DFT results

| Crystal | Space group | Case | experimental value | Theory | Remark | Result |
|---|---|---|---|---|---|---|
| La₂Ag₅Zn₅ | #47 | - | - | r²SCAN | - | DOS at EF 0.51 per eV per atom |
| Ga₂Se₂S | #44 | - | - | rev-vdW-DF2 | - | atomic volume 24.1 A^3/atom |
| RhPO₅ | #15 | neutral O vacancy defect (site 1 of 3), 28-atom host supercell | - | r2SCAN+D3(BJ) | - | DOS within ~0.4 eV of EF 0.350 states/eV per atom; spin polarisation of the electronic states near the Fermi level -40.14 %; net spin magnetic moment per cell 3.992 Bohr magnetons; maximum atom-resolved spin moment 0.689 Bohr magnetons |
| In3Ga4PAs6 | Cm | - | - | GFN1-xTB (tight binding) | - | modulus of rigidity (Hill average) 24.52 GPa; Hill-averaged Young's modulus 65.01 GPa; ν_VRH 0.326; empirical-model Hv 3.703 GPa |
| LaAs₂P | #6 | - | - | r2SCAN + spin-orbit coupling | The undoped crystal's own electrons and holes change the coefficient by 10 μV/K or more up to 10¹⁹ per cm³ at 300 K, up to 10²⁰ at 600 K and up to 10²¹ at 900 K, and the second set's often at heavier doping and lower temperature too. Those values, of which some even have their sign reversed, hang on the overlap, and on giving electrons and holes the same relaxation time. r2SCAN can close a real gap. HSE06 gives these bands no gap | S (undoped, third-best conducting axis, 300 K) 170 μV K⁻¹; S (undoped, third-best conducting axis, 600 K) 140 μV K⁻¹; S (undoped, third-best conducting axis, 900 K) 114 μV K⁻¹ |
| Sr₄SnI₄ | #12 | - | - | r2SCAN+rVV10 | - | nearest-neighbour bond length d(Sr–Sn) 3.15 angstrom; nearest-neighbour bond length d(Sr–I) 3.36 angstrom |
| Ca₂CuIrO₆ | #12 | - | - | r2SCAN+U | - | theoretical bandgap energy 0.84 eV |
| C7H10N2O2 | P-1 | - | - | HSE06 | - | theoretical Eg^dir 4.65 eV; theoretical Eg^SOC 4.62 eV |
| BiNbNiSe3 | P21/m | - | - | r²SCAN | - | imaginary part of the interband dielectric function at 3 eV 11; imaginary part of the interband dielectric function at 5 eV 7.3 |
| a-SiCaMgON (30.9 at.% Si, 7.3 at.% Ca, 4.7 at.% Mg, 23.4 at.% O and 33.7 at.% N) | - | - | - | r2SCAN+rVV10 | a learned potential made the glass | κ_min (Cahill-Pohl, 300 K) 1.3 W m⁻¹ K⁻¹; high-temperature limit of the Cahill-Pohl minimum thermal conductivity 1.7 W m⁻¹ K⁻¹; P-wave velocity VP 7.79 km s⁻¹; transverse sound velocity 4.40 km s⁻¹ |
| VMn3Rh4 | Pmmm | - | - | r2SCAN + spin-orbit coupling | - | orbital magnetic moment of vanadium with spins along the a axis 0.004 Bohr magnetons; V orbital magnetic moment (spin quantization axis along b) 0.007 Bohr magnetons |
| VPt₂ | #63 | - | - | r²SCAN | - | theoretical Eg^SOC 0.00 eV |
| Ag₄SiO₄ | #86 | O self-interstitial, atomic chemical potentials pinned by the products of host decomposition | - | r2SCAN with HSE06 band edges | - | formation energy at the VBM for charge state 0 1.25 eV; formation energy at the VBM for charge state -1 2.67 eV; formation energy at the VBM for charge state -2 4.77 eV |
| GaRh₃O₆ | #10 | - | - | HSE06 | - | theoretical bandgap energy 0.00 eV |
| Mg₂C₃ | #12 | at T = 600 K | - | r²SCAN | - | frequency ω at which the normalized cumulative κL of 100 nm grains reaches 50% 170 cm-1; frequency ω at which the normalized cumulative κL of 100 nm grains reaches 90% 339 cm-1 |
| Sc5Mg2Ni2Rh | P4/mbm | - | - | r²SCAN | - | nearest-neighbour bond length d(Sc–Ni) 2.56 angstrom; nearest-neighbour bond length d(Sc–Rh) 2.80 angstrom; nearest-neighbour bond length d(Mg–Ni) 2.97 angstrom |
| Ag₂CuAl₄ | #160 | biaxial ε∥ = -1%, (0001) plane | - | r²SCAN | - | unit cell dimension a 2.861 angstrom; unit-cell edge length c 45.44 angstrom; ρ_calc 5.987 g cm⁻³; ⟨dNN⟩ 2.686 angstrom; shortest center-to-vertex distance in the Ag coordination polyhedron 2.775 angstrom; maximum first-shell Ag–neighbour separation r_max 2.861 angstrom |
| BaNi₂Al₉ | #191 | Cu at the Ni position, 1 of 4 replaced | - | HSE06 | - | DOS within ~0.4 eV of EF 0.307 states/eV per atom |
| FeF₆ | #15 | - | - | r2SCAN+U+rVV10 | - | valence-band effective DOS at 300 K 2.5e+21 per cm³; E(VB) − E(VB−1) in the spin channel of the valence-band maximum 0.00 eV; E_VBM − E_VBM(opposite spin) 0.01 eV |
| LaCa₄Mg | #123 | - | - | HSE06 | - | E_f 0.02 eV/atom |
| TiMoPt₂ | #123 | - | - | r²SCAN | - | ρ × λ (worst axis) 10.5 ×10⁻¹⁶ Ω m² |
| Ca₅Ge₂Si | #140 | - | - | r²SCAN | - | second-order elastic constant C11 87.9 GPa; second-order elastic constant C12 24.6 GPa; second-order elastic constant C13 25.2 GPa; second-order elastic constant C33 59.3 GPa; second-order elastic constant C44 29.3 GPa; second-order elastic constant C66 46.2 GPa |
| NiCu | #187 | - | - | r²SCAN | - | mean Ni Bader volume 11.1 Å³; mean Cu Bader volume 10.7 Å³ |
| cubic C(110) on top of tetragonal Ba₃SiO₅(001), coincidence cell 2 | - | - | - | r2SCAN+rVV10 with HSE06 band edges | - | Ev(C) - Ev(Ba₃SiO₅) 0.284 eV; Ec(C) - Ec(Ba₃SiO₅) 0.650 eV |
| Zn₅In₂S₈ | #3 | - | Zn5In2S8 (P3m1): band gap 2.88 eV (powder, diffuse reflectance) | r²SCAN | - | theoretical bandgap energy 2.06 eV |
| Na2AcIrH8 | P-3m1 | - | - | r2SCAN shifted to the HSE06 gap | - | direct-transition absorption onset at α = 1 × 10⁴ cm⁻¹ 3.72 eV; theoretical absorption onset relative to the band gap 0.45 eV; direct-transition absorption onset at α = 10 × 10⁴ cm⁻¹ 3.77 eV; α at 589 nm (direct transitions only) 0.00 per μm; limiting efficiency of a 0.5-micrometre-thick solar cell based on the direct absorption spectrum 0.4 % |
| HfMoFe₄ | #216 | - | - | r²SCAN | - | optical reflectivity R at 450 nm 58 %; optical reflectivity R at 550 nm 61 %; optical reflectivity R at 633 nm 61 %; optical reflectivity R at 650 nm 62 % |
| Ni₂PdZn₈ | #12 | - | - | r²SCAN | - | second-order elastic constant C46 8.4 GPa |
| cubic LiZnSb | - | p-type transport | - | HSE06 + spin-orbit coupling | - | Seebeck coefficient (1e+18 cm⁻³ doping, 300 K) 379 μV K⁻¹; Seebeck coefficient (1e+19 cm⁻³ doping, 300 K) 192 μV K⁻¹; Seebeck coefficient (1e+20 cm⁻³ doping, 300 K) 65 μV K⁻¹ |
| Ca₂Sc₂Sb₂P | #139 | - | - | r2SCAN+rVV10 | - | lightness (L*) 67; color coordinate a* 3; CIE 1976 b* coordinate -7; chroma C* 8 |
| Y2PdCu3Ga4 | P-4m2 | - | - | r²SCAN | - | E_f -0.57 eV/atom |
| AgSnSb | F-43m | +2.25% uniaxial strain along [001] | - | PBEsol | doubtful | softest optical mode frequency at q = 0 (negative if unstable) 59.98 cm-1 |